DFT (PBEsol) gives Mg2STe (I-42d) (at 2 GPa) a computed E_gap of 2.56 eV.

r2SCAN+rVV10 predicts that Bi2K3PuSe6 (C2/m, no. 12) has a number of 3p electrons per potassium atom in filled states of 6.0, a mean energy of the filled potassium 3p states measured from the valence band edge of -14.01 eV, a number of 6s electrons per bismuth atom in filled states of 2.0, a mean energy of the filled bismuth 6s states measured from the valence band edge of -10.44 eV, a number of 6p electrons per bismuth atom in filled states of 2.2 and a number of 6d electrons per plutonium atom in filled states of 2.0.

r2SCAN+U+rVV10 predicts that F6Fe (C2/c, no. 15) has a computed direct-gap volume deformation potential aV of 0.97 eV, a fractional change in magnetic moment per fractional change in volume of 0.01 and a B of 6.7 GPa.

r2SCAN meta-GGA predicts that MgNb3O12Sr4 (Im-3m, no. 229) has a mean Sr Bader volume of 16.5 Å^3, a mean Mg Bader volume of 4.5 Å^3, a mean Nb Bader volume of 8.9 Å^3 and a mean O Bader volume of 13.5 Å^3.

r2SCAN meta-GGA gives MnNi4P3Y2 (P-4m2, no. 115) an atomic volume of 14.4 Å^3/atom.

HSE06 hybrid DFT gives a N atom occupying an As lattice site in As5Co5Ta4 (I-4, no. 82) (8g site at (0.09, 0.21, 0.75)) a charge-state transition level (0/1+) referenced to the VBM of 1.07 eV, a charge-state transition level (0/1+) under the CBM of 0.82 eV, a charge-state transition level (2−/0) referenced to the VBM of 1.17 eV and a charge-state transition level (2−/0) under the CBM of 0.71 eV.

r2SCAN+U+rVV10 shifted to the HSE06 gap predicts that C10H22MnN4O16P4 (P-1) has a n (λ = 589 nm, E at 35° to a) of 1.57, a n(589 nm) at 31° from c of 1.68 and a refractive index n at 45° from [010] (λ = 589 nm) of 1.71.

r2SCAN meta-GGA predicts that CaH5Sc (C2/c, no. 15) has a formation energy per atom of -0.60 eV atom⁻¹.

r2SCAN meta-GGA predicts that ordered Mg0.25Cd0.25Zn0.5S (Cm, no. 8) (+2.4% (001) biaxial strain) has a strain energy of 6.668 meV/atom and a mean biaxial stress (tension positive) of 2.027 GPa.

HSEsol predicts that MnMo2Ti3 (R-3m, no. 166) (lattice fixed to that of Ta2Ti3Mn) has a lowest ω_opt(Γ) (< 0 if imaginary) of 28.66 cm⁻¹.

PET-OMAD-S (machine-learned potential) predicts that Hf8Sn (I4/mmm, no. 139) has a formation energy per atom of -0.13 eV atom⁻¹.

r2SCAN meta-GGA gives half-Heusler AsCoHf (at 600 kelvin) a third- to second-order force ratio F3/F2 in percent at classical thermal displacements of 16, a Γ_4ph as a percentage of Γ_total for heat-carrying phonons of 8 and a percentage contribution of tunneling to thermal conductivity of 1.

r2SCAN meta-GGA predicts that antimony-121 Mössbauer spectra of Pd6SbSn (P4/mmm, no. 123) has a Sb Mössbauer isomer shift with respect to InSb of 0.61 mm/s, a Sb quadrupole coupling constant of -1.24 mm/s, a main component Vzz of the EFG tensor at Sb of 2.84 ×10²¹ V/m² and a ηQ(Sb) of 0.00.

r2SCAN meta-GGA gives BaCuF8Pd2 (P-1, no. 2) a G of 17.9 GPa, an elastic modulus of 48.1 GPa, a Poisson's ratio σ of 0.34, a ρ of 5.26 g/cm^3, a B of 41.2 GPa and a universal elastic anisotropy index of 3.1.

r2SCAN meta-GGA predicts that GeIrSn3 (C2/m, no. 12) has an Ir–Ge nearest-neighbor distance of 2.48 angstrom and an Ir–Sn nearest-neighbor distance of 2.71 angstrom.

r2SCAN+U predicts that NiO9P3Tl (R3, no. 146) has an electron effective mass of 11.00 mₑ.

r2SCAN meta-GGA gives B2CeRu3 (P6/mmm, no. 191) a Ru–B nearest-neighbor distance of 2.19 angstrom and a NN Ce–Ce separation of 2.99 angstrom.

r2SCAN meta-GGA predicts that iridium-193 Mössbauer spectra of Ga2IrLaNi (P4/nmm, no. 129) has a δIS (Ir, rel. to Ir metal) of 0.02 mm/s.

r2SCAN+rVV10 gives F3OV (P2_1/c, no. 14) an atomic volume of 12.7 Å^3/atom. As measured, it has a volume of 13.02 Å³/atom (183 K, diffraction).

r2SCAN meta-GGA gives Rh2ScTa (P4/mmm, no. 123) a real part of the dielectric function at 633 nm of -0.83 and an imaginary part of the dielectric function at 633 nm of 18.

r2SCAN meta-GGA predicts that Sc5Rh2Ga5 (Immm) has an electronic density of states at the Fermi level N(EF) of 0.72 per eV per atom.

DFT (PBEsol) predicts that Y2Rh2In (Immm) has a lowest ω_opt(Γ) (< 0 if imaginary) of 84.28 cm⁻¹.

r2SCAN meta-GGA gives Ba3Cl2O5W (Cmcm, no. 63) an average net Bader charge per Ba atom of 1.62 e, an average net Bader charge per W atom of 2.99 e, an average net Bader charge per O atom of -1.24 e and an average net Bader charge per Cl atom of -0.83 e.

strained cells' stresses (r2SCAN+rVV10) predicts that chalcopyrite BeGeP2 has a longitudinal elastic constant supplied to AMSET of 188 GPa.

r2SCAN+rVV10 shifted to the HSE06 gap gives OTe2Y2 (Ibam, no. 72) a computed absorption edge offset above Eg of 1.51 eV and an ideal PCE at 0.5 μm absorber thickness (direct transitions only) of 3.3 %.

r2SCAN+rVV10 with HSE06 band edges predicts that In vacancy in monoclinic InSe (C2/m) (in the growth that favours it most) (remark: further charges may be stable) has an E_form (EF at midgap) of 2.36 eV.

r2SCAN meta-GGA gives Cu2Fe3Pt3 (Immm, no. 71) an electronic density of states at the Fermi level N(EF) of 0.43 per eV per atom.

r2SCAN+rVV10 gives B6S (Pbcm, no. 57) a G of 148 GPa and an elastic modulus of 337 GPa.

r2SCAN+rVV10 predicts that CdSn2O2Br2 (C2/m) has a convex hull distance ΔE_hull of 62 meV/atom, a cohesion energy of 3.64 eV atom⁻¹, a ρ of 5.73 g/cm^3 and a heat of formation with spin-orbit effects included of -1.215 eV atom⁻¹.

PBEsol+DMFT gives AuBiCo6In4 (P3m1) a largest lasting magnetic moment of any d shell in the paramagnetic regime of 1.781 Bohr magnetons and a largest instantaneous d-shell magnetic moment of 1.941 Bohr magnetons.

r2SCAN meta-GGA gives AlCe3 (Pm-3m, no. 221) an imaginary dielectric function ε2 (interband only) at 3 eV of 12 and an imaginary dielectric function ε2 (interband only) at 5 eV of 7.7.

r2SCAN meta-GGA predicts that VRh2Pt (Ama2) has a ⟨ε2^inter⟩ (800–2500 nm) of 54.